Computed values

r2SCAN+rVV10 predicts that a MoN(11-20) (P63mc)/BiNbO4(010) (Pnna) junction (remark: this method failed a lab check: work of separation) has a separation work of 1.58 J/m².
r2SCAN+rVV10 gives barium gallium zirconium telluride (Ba2GaZrTe5) [Cmc21] a Fermi-level density of states of 0.32 per eV per atom.
rev-vdW-DF2 predicts that rubidium thallium potassium hydride (Rb2TlKH4) [Cmmm] (on the lattice of CsRb2KH4) has a lowest zone-center optical phonon frequency (negative if imaginary) of -331.5 cm⁻¹.
r2SCAN meta-GGA predicts that niobium nickel silicide (NbNiSi3) [Cmmm] (+1.6% uniaxial strain along [001], other dimensions held) has an average DOS within approximately ±0.2 eV of the Fermi level of 0.474 states/eV per atom, a strain energy per atom of 2.838 meV per atom and a longitudinal stress in uniaxial tension (+) or compression (−) of 3.903 GPa.
HSE06 hybrid DFT gives InAl5PAs5 [P3m1] a calculated minimum direct band gap of 1.883 eV and a hole effective mass mh* harmonically averaged over directions of 0.309 m_e.
DFT (PBEsol) predicts that lanthanum scandium silicide (LaScSi) [P4/nmm] has a formation energy per atom of -0.62 eV/atom.
RPA+ on HSE06's orbitals predicts that Na_i diffusion in cadmium telluride (CdTe) (singly positive) (remark: this method missed its lab check) has an Em (3D) of 0.58 eV.
HSE06 hybrid DFT gives Sc2CS [P63/mmc] a calculated lowest direct bandgap of 1.30 eV.
r2SCAN meta-GGA gives NaLi2Sb [Fm-3m] a B/G of 1.22, a longitudinal elastic wave velocity (vl) of 4.41 km s⁻¹, a vt of 2.76 km s⁻¹, a Debye sound velocity vD of 3.04 km s⁻¹, a Debye temperature θD of 335 K and a theoretical minimum κL of 0.76 W m-1 K-1.
r2SCAN meta-GGA gives intermetallic Mg6AgGa5 [Cmmm] an orbital-resolved DOS at EF for Ag 4d (eV⁻¹ per Ag atom) of 0.045, an orbital-resolved DOS at EF for Ga 4s (eV⁻¹ per Ga atom) of 0.084 and an orbital-resolved DOS at EF for Ga 4p (eV⁻¹ per Ga atom) of 0.42.
DFT (PBEsol) gives the As_Se defect in a sheet of BiSeBr (1 in 12) (remark: doubtful) an electron affinity of 5.83 eV.
r2SCAN with the coupling to phonons predicts that intermetallic NaAu4In2 [I4/mmm] has a r2SCAN Sommerfeld coefficient of 8.06 mJ/(mol K²).
r2SCAN+rVV10 predicts that C36H30O6 [P-1] has a distance to the convex hull of 240 meV per atom, an energy of cohesion of 5.17 eV/atom and a crystal density of 1.33 g cm⁻³.
HSE06 hybrid DFT gives strontium scandium indium telluride (Sr2ScInTe5) [Cmc21] a calculated bandgap energy of 1.51 eV.
r2SCAN + spin-orbit coupling predicts that electrons as charge carriers in Ba3GeS5 [Pnma] has a 300 K Seebeck coefficient when doped to 1e+18 carriers per cubic centimeter of -542 uV/K, a 300 K Seebeck coefficient when doped to 1e+19 carriers per cubic centimeter of -346 uV/K, a 300 K Seebeck coefficient when doped to 1e+20 carriers per cubic centimeter of -166 uV/K and a 300 K Seebeck coefficient when doped to 1e+21 carriers per cubic centimeter of -38 uV/K.
r2SCAN+rVV10 gives the (0001) ScGeTe3 surface [R-3] a surface ionization energy of 5.58 eV.
HSE06 hybrid DFT predicts that Ni5Cr(PO4)6 [R3] has a calculated lowest direct bandgap of 0.63 eV.
r2SCAN meta-GGA gives BaMo3O10 [P21/c] a Vzz(Ba) of -10.2 ×10²¹ V/m², an electric field gradient asymmetry η at the barium nucleus of 0.30, an absolute value of the nuclear quadrupole coupling constant of barium of 58.3 MHz and a maximum barium nuclear quadrupole resonance (NQR) frequency of 29.6 MHz.
r2SCAN+rVV10 and HSE06 predicts that MnGaAlSe4 [I-4] has an electronic dielectric constant of 5.81, an ionic permittivity of 2.62, a n of 2.41, a linear birefringence of 0.009, a reflectivity below the band gap of 0.171 and an electronic polarizability volume of 25.4 Å³ per formula unit.
r2SCAN+rVV10 predicts that intermetallic Pb5Bi4 [C2/m] has a crystal density of 11.08 g cm⁻³, a ΔE vs. competing phases of 61 meV per atom, an energy of cohesion of 2.79 eV/atom and a Fermi-level density of states of 0.51 per eV per atom.
r2SCAN meta-GGA gives intermetallic Cu4Sn [I4/m] a lowest zone-center optical phonon frequency (negative if imaginary) of 101.5 cm⁻¹.
r2SCAN+rVV10 predicts that HgCdAsBr [Pmma] has a single-crystal elastic constant C11 of 52.8 GPa, a single-crystal elastic constant C12 of 35.3 GPa, a single-crystal elastic constant C13 of 17.5 GPa, a single-crystal elastic constant C22 of 64.7 GPa, a single-crystal elastic constant C23 of 17.6 GPa and a single-crystal elastic constant C33 of 23.7 GPa.
r2SCAN+U predicts that magnesium cobalt oxide (Mg2Co3O8) [P63mc] (at 300 K) has an ω at 50% κph accumulation of 90 cm⁻¹ and an ω at 90% κph accumulation of 207 cm⁻¹.
r2SCAN meta-GGA gives scandium copper silicide (Sc3Cu4Si2) [P-62m] an interband ε2 averaged over 800–2500 nm of 20.
r2SCAN+rVV10 gives Ag2IBr [I-42d] a silver 4d occupation number per atom of 9.9, an occupied Ag 4d band center relative to the valence band maximum of -2.79 eV, an iodine 5p occupation number per atom of 5.5, an occupied I 5p band center relative to the valence band maximum of -2.55 eV, a bromine 4p occupation number per atom of 5.6 and an occupied Br 4p band center relative to the valence band maximum of -3.13 eV.
r2SCAN+rVV10 predicts that a NbSb2(001) (C2/m)/InGaN2(010) (Pmc21) [wurtzite (10-10)] junction, coincidence cell 2 (remark: this method failed a lab check: work of separation) has a separation work of 2.31 J/m².
r2SCAN+rVV10 gives Tl2HgI8 [C2/m] a formation energy per atom of -0.28 eV/atom.
r2SCAN+rVV10 predicts that Y6As2Te3Se [C2/m] has a calculated bandgap energy of 0.00 eV.
r2SCAN+rVV10 gives C18H14Cl4N2O6 [P-1] a distance to the convex hull of 252 meV per atom, an energy of cohesion of 4.97 eV/atom and a crystal density of 1.74 g cm⁻³.
DFT (PBEsol) predicts that intermetallic TaCoPtAl [F-43m] has a formation energy per atom of -0.47 eV/atom.
Experiment gives Sr2Ag2CoO2Se2 (I4/mmm) an ordered moment of 3.7 μB (for Co, 5 K, powder neutron diffraction). DFT (PBEsol) predicts that Sr2Ag2CoO2Se2 [I4/mmm] has an average DOS within approximately ±0.2 eV of the Fermi level of 0.462 states/eV per atom, a spin polarization around the Fermi energy of -84.87 % and a maximum site-projected spin moment of 2.043 Bohr magnetons.
r2SCAN+rVV10 predicts that strontium indium tin selenide (Sr2InSnSe5) [Cmc21] has a resistivity–mean free path product along the worst axis of 142 ×10⁻¹⁶ Ω m².